DFT results

| formula | symmetry | system | functional | remark | result | experiment |
|---|---|---|---|---|---|---|
| thortveitite-type As2Ni2O7 | - | - | r2SCAN+U | - | volumetric mass density 4.93 g/cc; energy relative to the most stable decomposition products 34 meV per atom | - |
| tetragonal BiO8SmV2 | I-4m2, no. 119 | - | DFT (r2SCAN) | - | volume 14.2 Å^3/atom | - |
| hexagonal Br6CaCs2Sc | P-6m2, no. 187 | - | r2SCAN+rVV10 | - | volumetric mass density 4.04 g/cc; energy relative to the most stable decomposition products 18 meV per atom; atomisation energy per atom 3.77 eV atom⁻¹ | - |
| hexagonal CuIr | P-6m2, no. 187 | - | RPBE | - | basal-plane resistivity scaling figure of merit (ρ_0λ) 6.015 10⁻¹⁶ Ω m²; c-axis resistivity scaling figure of merit (ρ_0λ) 10.02 10⁻¹⁶ Ω m² | - |
| tetragonal CoCu2Mo | P4mm, no. 99 | - | DFT (PBEsol) | without LO-TO splitting | highest phonon wavenumber at q = 0 (without LO–TO splitting) 277 1/cm | - |
| TaNbAl2 | Fm-3m | on the lattice of TaNbMo2 | DFT (PBEsol) | - | lowest optical-branch frequency at the BZ center (negative for an imaginary mode) 109.3 1/cm | - |
| cuprite (Cu2O) | - | +1.5% uniaxial deformation along [001] | DFT (PBEsol) | without LO-TO splitting | highest phonon wavenumber at q = 0 (without LO–TO splitting) 659 1/cm | unstrained Cu2O (Pn-3m): highest zone-centre phonon = 637 cm⁻¹ (Γ4- (Γ15-) mode) |
| cubic Cl5Tl3Zn | Fm-3m, no. 225 | - | hybrid DFT (HSE06) | - | theoretical electronic band gap 4.44 eV | - |
| argutite (GeO2) | - | (001) plane strained biaxially by +0.75% | DFT (PBEsol) | - | G_VRH 128.1 GPa; Young's modulus E in the Hill approximation 320.4 GPa; elastic stiffness c11 269.4 GPa; elastic stiffness c12 150.6 GPa; elastic stiffness c13 158.7 GPa | unstrained GeO2 (P42/mnm): C13 = 187.4 GPa (single crystal, ultrasonics); unstrained GeO2 (rutile structure, P42/mnm): shear modulus = 150.8 GPa (298 K, isotropic average), C11 = 337.2 GPa (298 K), C12 = 188.2 GPa (298 K); unstrained GeO2 (tetragonal, P42/mnm): Young's modulus = 378 GPa (isotropic average) |
| tetragonal Mg4PS4Sc | P42/m, no. 84 | - | hybrid DFT (HSE06) | - | magnetic moment 0.00 μB per atom | - |
| Ca2InN | Cmcm | wavelength: 633, thickness: 10 | r2SCAN+rVV10 | - | lowest plasma energy ħω_p over all polarisations 0.55 eV; ω_p,mid/ω_p,max (principal values) 0.69; reflectivity R(λ = 633 nm) 47 %; quasi-static Q_LSPR (−ε_1/ε_2) at 633 nm 0.00; CIE 1976 lightness (L*) 72; a* (+ red, − green) 3 | - |
| tetragonal Ge2HfV | P4/mmm, no. 123 | - | DFT (r2SCAN) | not the ground state; doubtful | lowest optical-branch frequency at the BZ center (negative for an imaginary mode) 91.42 1/cm | - |
| TlPbAcCl6 | Imm2 | - | DFT (r2SCAN) | - | electronic part of the relative permittivity (ε_el) 3.66 | - |
| monoclinic AgCsLi2Po2 | C2/m, no. 12 | - | r2SCAN+rVV10 | - | volume 31.5 Å^3/atom | - |
| trigonal O3Ti2 | P-3m1, no. 164 | - | DFT (PBEsol) | - | average DOS within approximately ±0.2 eV of the Fermi level 0.412 states/eV per atom; G_VRH 37.26 GPa; Young's modulus E in the Hill approximation 92.81 GPa; elastic stiffness c11 278.9 GPa; elastic stiffness c12 106.1 GPa; elastic stiffness c13 20.61 GPa | O3Ti2 (R-3c): shear modulus = 94.5 GPa |
| TaOI2F | Immm | - | r2SCAN+rVV10 | - | volume 26.5 Å^3/atom | - |
| orthorhombic BaSi5Yb4 | Cmcm, no. 63 | - | r2SCAN+rVV10 | - | volume 23.2 Å^3/atom | - |
| orthorhombic O9PVZr2 | Aem2, no. 39 | - | DFT (PBEsol) | - | formation energy from the elements -2.90 eV atom⁻¹ | - |
| Rb2Th2P3F | R-3m | - | GW (G0W0 from r2SCAN) | - | theoretical electronic band gap 1.70 eV | - |
| rock-salt SY | Fm-3m, no. 225 | - | DFT (r2SCAN) | - | volumetric mass density 4.76 g/cc; energy relative to the most stable decomposition products -45 meV per atom; atomisation energy per atom 5.80 eV atom⁻¹; DOS at the Fermi level 0.45 per eV per atom | density = 4.95 g/cm³ |
| tetragonal AuC4Rb3 | I4/mmm, no. 139 | - | DFT (r2SCAN) | - | magnetic moment 0.00 μB per atom | - |
| BP | - | atomically thin sheet, bilayer, 180° twist, B on top of B | rev-vdW-DF2 | - | adhesion energy between the two layers 0.317 J m⁻² | - |
| cubic Ru2Th | Fd-3m, no. 227 | non-spin-polarized | r2SCAN+rVV10 | - | formation energy from the elements -0.30 eV atom⁻¹ | Ru2Th (Fd-3m): formation enthalpy = -0.2995 eV/atom (high-temperature direct synthesis calorimetry) |
| cubic AlGeLi | F-43m, no. 216 | - | hybrid DFT (HSE06) | - | theoretical electronic band gap 0.42 eV | - |
| WTe2 | Pmn21 | sheet, 3 layers | PBE+D3(BJ) | - | cleavage energy E_cl 0.60 J m⁻² | - |
| trigonal MnO6RhSr | P312, no. 149 | - | r2SCAN+U | - | volumetric mass density 4.78 g/cc | - |
| orthorhombic H2InRb | Cmcm, no. 63 | - | evGW0 | - | theoretical electronic band gap 1.95 eV | - |
| rutile IrO2 | - | (001) plane strained biaxially by -1.2% | DFT (PBEsol) | - | bulk resistivity at room temperature 7.5 μΩ-cm | unstrained IrO2 (rutile, P42/mnm): resistivity = 49 μΩ cm (300 K) |
| anti-CdCl2-type Cs2O | - | - | DFT (PBEsol) | - | lowest optical-branch frequency at the BZ center (negative for an imaginary mode) 51.50 1/cm | - |
| benitoite (BaO9Si3Ti) | - | - | hybrid DFT (HSE06) | - | theoretical lowest direct bandgap 5.06 eV | - |
| PbF2 | Fm-3m | - | hybrid DFT (HSE06) | - | theoretical lowest direct bandgap 5.85 eV; theoretical band gap including spin-orbit coupling 5.32 eV | band gap = 5.84 eV (298 K, reflectance), band gap = 5.0 eV (cubic) |
| rhombohedral Ca4P2Pt | R-3m, no. 166 | - | hybrid DFT (HSE06) | - | theoretical electronic band gap 0.59 eV | - |